Sc₂Pt₃In intermetallic (P3̄m1) by r²SCAN -> average Bader volume of Sc 9.9 Å³, average Bader volume of Pt 23.4 Å³, average Bader volume of In 15.8 Å³
calcium carbide CaC₆ (P6₃/mmc), neutral C vacancy (V_C), 42-atom cell, Ca-rich growth conditions by SCAN+rVV10 (remark: doubtful: it includes the strain energy of another functional's geometry) -> E_form 3.77 eV
SrMgSnP₂O₈ (P1̄) by r²SCAN -> electron occupation of the 5s subshell per tin atom 1.6, occupied Sn 5s band center relative to the valence band maximum -3.61 eV, electron occupation of the 5p subshell per tin atom 1.2, occupied Sn 5p band center relative to the valence band maximum -3.25 eV, electron occupation of the 3p subshell per phosphorus atom 1.0, occupied P 3p band center relative to the valence band maximum -5.67 eV
potassium magnesium bromide K₆MgBr₈ (Fm3̄m) by r²SCAN+rVV10 -> energy offset between the first and second valence bands 0.00 eV
defect chalcopyrite Ga₂MgSe₄, temp. 300 K by r²SCAN+rVV10 -> upper cut-off frequency enclosing 50% of the integrated spectral thermal conductivity κ(ω) 40 cm⁻¹, upper cut-off frequency enclosing 90% of the integrated spectral thermal conductivity κ(ω) 89 cm⁻¹
ordered CaPtIn₀.₅Ga₁.₅ (Cm) by r²SCAN -> elastic stiffness C44 64.3 GPa, elastic stiffness C55 34.6 GPa, elastic stiffness C66 30.0 GPa, elastic stiffness C15 -3.5 GPa, elastic stiffness C25 2.9 GPa, elastic stiffness C35 -2.8 GPa
ordered Zn₀.₄Hg₀.₆S₀.₂Se₀.₈ (R3m) by PBEsol -> formation enthalpy -0.35 eV/atom
rubidium calcium beryllium selenide Rb₂CaBe₂Se₄ (C2/m) by r²SCAN+rVV10 -> ΔE_hull 35 meV atom⁻¹, cohesive energy (E_coh) 3.89 eV/atom, density 3.97 g cm⁻³
Cs₂GeCl₅Br (I4mm) by PBEsol -> lowest optical phonon frequency at Γ (imaginary shown as negative) 45.77 cm⁻¹, average high-frequency dielectric constant 3.113, long-wavelength refractive index n∞ averaged over polarisation directions 1.764
CaKGeCl₅ (C2/c) by r²SCAN+rVV10 -> shortest Ge–Cl distance 2.39 Å, shortest Ca–Cl distance 2.70 Å, shortest K–Cl distance 3.10 Å
ScPt₂Ga intermetallic (Fm3̄m) by r²SCAN -> formation enthalpy -1.01 eV/atom
2H-MoS₂ (P6₃/mmc), complex of S-site P and S-site O (P_S–O_S) by r²SCAN -> binding energy of the complex (positive means attraction) for (O_S–P_S) (q = -1) formed from O_S (q = 0) + P_S (q = -1) -0.02 eV
YAu₂ intermetallic (I4/mmm), (112) facet by r²SCAN -> E_surf 1.19 J/m²
Zn₂SiO₄-I, neutral Zn vacancy (V_Zn), Wyckoff site 18f, x = 0.02, y = 0.21, z = 0.42, Zn-rich chemical potential by r²SCAN -> unrelaxed E_form 7.55 eV, change in total magnetic moment 2 μ_B
sodium indium chloride Na₅InCl₈ (Cmmm) by r²SCAN -> r²SCAN energy gap without spin-orbit interaction 4.37 eV
hexagonal perovskite VBaS₃ by r²SCAN -> Re εr at 633 nm wavelength 7.5, imaginary part of the dielectric function at 633 nm 2.4
KRbSiSeS₂ (C2/m) by r²SCAN+rVV10 -> formation enthalpy -1.26 eV/atom
cobalt vanadium germanide Co₂VGe (P6₃/mmc) by r²SCAN -> electron occupation of the 4p subshell per germanium atom 3.2, occupied Ge 4p band centre relative to EF -4.33 eV
calcium bismuth titanium oxide CaBi₇Ti₆O₂₄ (P1) by HSE06 -> calculated Eg^dir 1.47 eV, calculated E_gap with SO coupling 0.85 eV
silver sulfide AgS₂ (C2/m) by r²SCAN+rVV10 -> ΔE_hull 91 meV atom⁻¹, cohesive energy (E_coh) 3.11 eV/atom, density 4.55 g cm⁻³
Ti3GaC (Cmcm), (001) surface by r²SCAN -> E_surf 2.28 J/m²
Ti4Pt3 (I4/mmm), start: r²SCAN by G₀W₀@r²SCAN -> G0W0 electron lifetime at 2 eV 2.0 fs, G₀W₀ IMFP for 2 eV electrons 0.4 nm, G0W0 quasiparticle lifetime of holes 2 eV below the Fermi level 4.2 fs, inelastic mean free path (IMFP) of 2 eV holes from G₀W₀ 2.5 nm, G₀W₀ IMFP for 5 eV electrons 0.6 nm
scandium manganese iron boride Sc₂MnFe₅B₂ (P4/mbm) by r²SCAN -> DOS(EF) 0.42 per eV per atom
Sr₂CaPt₂ intermetallic (P4/mbm) by r²SCAN -> Sr-site Vzz 5.79 ×10²¹ V/m², asymmetry parameter of the electric field gradient at Sr 0.49, magnitude of CQ(Sr) 42.7 MHz, maximum strontium nuclear quadrupole resonance (NQR) frequency 6.98 MHz, Ca-site Vzz 2.88 ×10²¹ V/m², asymmetry parameter of the electric field gradient at Ca 0.00
Ta₃Ir intermetallic (Pm3̄n) by r²SCAN -> Ta-site Vzz 14.0 ×10²¹ V/m², asymmetry parameter of the electric field gradient at Ta 0.00, magnitude of CQ(Ta) 1072 MHz, maximum tantalum nuclear quadrupole resonance (NQR) frequency 230 MHz, Ir-site Vzz 0.00 ×10²¹ V/m²
cubic SrF₂(111)/hexagonal MoS₂(0001) heterointerface by r²SCAN+rVV10 with HSE06 band edges -> valence band offset Ev(SrF₂) − Ev(MoS₂) -3.60 eV, conduction band offset Ec(SrF₂) − Ec(MoS₂) 4.02 eV
Ba3HfIr2O9 (P63/mmc) by r²SCAN -> average phonon frequency ⟨ω⟩ 305 cm⁻¹, first-moment Debye temperature 586 K, largest gap in the phonon spectrum 95 cm⁻¹, zero-point energy 56.8 meV atom⁻¹, constant-volume specific heat capacity at 298 K 0.271 kJ/(kg K)
titanium boride TiB (Pnma) by r²SCAN -> V/N 10.6 Å^3/atom [measured: volume 10.67 Å³/atom (diffraction)]
francium manganese chloride Fr₂MnCl₆ (Fm3̄m) by HSE06 -> max. abs. magnetic moment per Mn atom (within atomic spheres) 3.19 μ_B
Sc₅GeTe₅ (C2/m) by r²SCAN -> bulk elastic modulus 58 GPa
film of cubic Ni₃Si(110) on hexagonal Ru(101̄1), lattice match 3 by r²SCAN+rVV10 -> separation work 5.16 J/m², minimum distance across the interface d_min 2.37 Å, contact potential Vc -0.428 eV
Hf₃Nb₃Al₂ intermetallic (Pmmm) by r²SCAN -> Hf 5d contribution to N(EF) in states per eV per Hf atom 0.90, Nb 4d contribution to N(EF) in states per eV per Nb atom 1.24, Al 3p contribution to N(EF) in states per eV per Al atom 0.38